[DFT (PBEsol)] fcc silver: density of states within about 0.4 eV of the Fermi level = 0.301 states/eV per atom, shear modulus (Hill average) = 35.22 GPa, Young's modulus (Hill average) = 96.08 GPa, elastic constant C11 = 142.3 GPa, elastic constant C12 = 105.6 GPa, elastic constant C44 = 54.40 GPa; vs experiment: shear modulus 30.3 GPa (293 K, isotropic aggregate), Young's modulus 82.7 GPa (fcc), C11 124 GPa (A1, single crystal, 298 K, adiabatic), C12 93.4 GPa (single crystal, 293 K), C44 46.4 GPa (single crystal, 300 K, ultrasonic pulse-echo)
[DFT-LDA] Hf3S5Te5Zr2 [P3m1]: density of states within about 0.4 eV of the Fermi level = 0.268 states/eV per atom
[DFT (PBEsol)] Ga3In5Ir4 [P-43m]: density of states within about 0.4 eV of the Fermi level = 0.474 states/eV per atom
[r2SCAN meta-GGA] lithium (Li) [Im-3m], relaxed from bcc: density of states within about 0.4 eV of the Fermi level = 0.442 states/eV per atom, Drude plasma energy (mean over directions) = 6.955 eV, resistivity times mean free path, ρλ (mean over directions) = 9.684 10⁻¹⁶ Ω m²; vs experiment: plasma energy 6.4 eV (by fitting optical data)
[DFT (PBEsol)] AgLi [P4/nmm], 4/4 superlattice: density of states within about 0.4 eV of the Fermi level = 0.349 states/eV per atom
[r2SCAN+rVV10] Sn2Si4C3Ge3 [Pmm2], Al substituting for Si (next to 4 Ge), 1 in 8: density of states within about 0.4 eV of the Fermi level = 0.092 states/eV per atom
[DFT (PBEsol)] AlC3Nb4 MAX phase, silicon incorporated on the aluminum sublattice (SiAl), with 25% silicon: density of states within about 0.4 eV of the Fermi level = 0.340 states/eV per atom
[DFT (PBE)] NbMoCu3Al3 [Pm]: density of states within about 0.4 eV of the Fermi level = 0.555 states/eV per atom
[r2SCAN meta-GGA] Ge3Hf5 [P63/mcm], -1.5% biaxial strain in (10-10), no Poisson relaxation: density of states within about 0.4 eV of the Fermi level = 0.432 states/eV per atom, energy relative to the unstrained cell = 9.651 meV/atom, mean in-plane stress, positive in tension = -5.448 GPa
[r2SCAN meta-GGA] Fe3Pt2 [P4/mmm], moments aligned ferromagnetically: density of states within about 0.4 eV of the Fermi level = 0.566 states/eV per atom, spin polarisation near the Fermi level = -53.59 %, largest spin moment on one atom = 3.229 μB
[revPBE] Ge2IrNiPd2 [P4/nmm], indium incorporated on the palladium sublattice (InPd) (9-fold site), with 12.5% indium: density of states within about 0.4 eV of the Fermi level = 0.354 states/eV per atom
[r2SCAN+rVV10] Al4Sr [I4/mmm]: density of states within about 0.4 eV of the Fermi level = 0.248 states/eV per atom
[DFT-LDA] Ti2CN [P4/mmm], O substituting for N, 25% O: density of states within about 0.4 eV of the Fermi level = 0.341 states/eV per atom
[optB88-vdW] Ga3B3N5P [P3m1]: density of states within about 0.4 eV of the Fermi level = 0.121 states/eV per atom
[DFT (PBEsol)] C2HfTa [R-3m], neutral vacant carbon site (VC), 28-atom supercell: density of states within about 0.4 eV of the Fermi level = 0.254 states/eV per atom
[r2SCAN meta-GGA] B2 RuTi: density of states within about 0.4 eV of the Fermi level = 0.251 states/eV per atom